DFT results

crystal  symmetry  system  theory  remark  result  expt.
Sr2Ni4InSb3 (strontium nickel indium antimonide)  P-4m2  -  DFT-r2SCAN  -  absorption cross section per particle volume (C_abs/V) for a small sphere immersed in water, 400 to 700 nm 25 μm²/μm³; absorption cross section per particle volume (C_abs/V) for a small sphere immersed in water, 700 to 1350 nm 8.3 μm²/μm³  -
Pb4HgF10 (lead mercury fluoride)  R-3m  -  DFT-r2SCAN  -  formation energy from the elements -2.37 eV atom⁻¹  -
wolframite-type NiMoO4  -  -  DFT-HSE06  not the ground state  computed maximum gap around the Fermi energy 3.101 eV; computed HOMO-LUMO gap 3.101 eV; largest local magnetic moment (spin contribution) 1.746 Bohr magnetons  band gap = 1.7 eV (polycrystal, 295 K, optical reflectance edge); NiMoO4 (C2/m): ordered moment = 1.62 μB (for Ni, 1.5 K, neutron powder diffraction)
SrNiSeO6  P312  under an applied pressure of 2 GPa  B3PW91  -  computed band gap Eg 3.35 eV  -
InGeTe  R-3m  -  optB86b-vdW  -  net magnetic moment μ 0.00 Bohr magnetons per atom  -
Nd3O3(PO4)  C2/m  -  DFT-r2SCAN  -  VB1–VB2 splitting 0.00 eV  -
intermetallic MgPdSn  F-43m  -  PBEsol + SOC  -  free-carrier plasma frequency 7.4 eV; root mean square electron velocity on the Fermi surface 1.00 ×10⁶ m/s; electron–phonon coupling-weighted log-average phonon energy ħω_log 12 meV; α²F(ω)/ω-weighted RMS phonon energy 16 meV; EPC constant λ × second moment of the phonon energy ⟨ω²⟩ 83 meV²; λ-weighted median phonon energy 14 meV  -
TiPdSi (titanium palladium silicide)  Pnma  -  DFT-r2SCAN  -  electronic density of states at the Fermi level N(EF) 0.13 per eV per atom  -
FeGaRuO6 (iron gallium ruthenium oxide)  P-31c  -  r2SCAN+U  -  average phonon wavenumber 370 1/cm; Debye temperature ΘD based on the mean phonon frequency ⟨ω⟩ 709 K; largest gap in the phonon spectrum 33 1/cm; zero-point energy 68.7 meV per atom; specific heat at constant volume at 298 K 0.526 J/g·K  -
InBiSe2Te  Cm  -  HSE06+D3(BJ)  -  cell volume per atom 27.4 Å³ per atom  -
AlB2-type ZrB2  P6/mmm  -0.8% strain applied along the [1-100] axis  DFT-HSE06  without LO-TO splitting  highest-frequency Γ mode without LO–TO splitting 826 1/cm  -
Ta2W3C2N3  P3m1  -  vdW-DF3-opt2  -  cell volume per atom 10.6 Å³ per atom  -
Hf5B2CTe2  R-3m  -  DFT-r2SCAN  -  theoretical density 11.35 g/cc; ΔE vs. competing phases 89 meV per atom; energy of cohesion 6.46 eV atom⁻¹; density of states at the Fermi level 0.38 per eV per atom  -
Ni2B (nickel boride)  I4/mcm  under an applied pressure of 6 GPa  DFT-PBEsol  -  density of states N(E) averaged over approximately EF ± 0.2 eV 0.594 states/eV per atom  -
Zr2CN  Pmmn  -  DFT-PBEsol  -  cell volume per atom 12.3 Å³ per atom  -
PrPd3S4 (praseodymium palladium sulfide)  Pm-3n  -  DFT-HSE06  4f levels left out  computed band gap Eg 0.00 eV  -
MgIn2GeN4  I-42m  T = 300 K  DFT-r2SCAN  -  phonon thermal conductivity along the a axis 64 W/m·K; b-direction phonon thermal conductivity kph 64 W/m·K; c-axis lattice thermal conductivity 59 W/m·K  -
Ga5N4P  R3m  -  PET-MAD-S 1.6 (machine-learned potential)  -  minimum optical phonon frequency ω_min at the Γ point (imaginary modes negative) 68.87 1/cm  -
InAsSSe3  P1  -  DFT-PBEsol  doubtful  total (electronic + ionic) dielectric constant 17.6  -
CsPbLaO3 (cesium lead lanthanum oxide)  P2_1/m  -  r2SCAN+rVV10  -  me* (DOS) 0.81 mₑ; conduction band effective density of states Nc at 300 K 1.8e+19 cm^-3; energy distance from the lowest conduction band to the next 0.14 eV; effective hole mass 5.8 mₑ; density-of-states mass md* for holes 12 mₑ; NV (300 K) 9.8e+20 cm^-3  -
RhSiTe  P2_1/c  -  HSEsol  -  computed band gap Eg 1.04 eV  -
Co2Al3  P-3m1  -1% biaxial strain in the (11-20) plane  MACE-MPA-0 (machine-learned potential)  -  cell volume per atom 13.5 Å³ per atom  -
Ba2LaTaO6 (barium lanthanum tantalum oxide)  P2_1/c  La-site Mg  r2SCAN with HSE06 band edges  -  number of unpaired electrons in the +2 charge state 1; number of unpaired electrons in the +1 charge state 0.00; number of unpaired electrons in the 0 charge state 1; number of unpaired electrons in the -1 charge state 0.00  -
Ca3SnO(110) grown on SrTiO3(110)  -  -  r2SCAN+rVV10  -  W_sep 1.09 J m-2; shortest distance across the interface 2.27 Å  -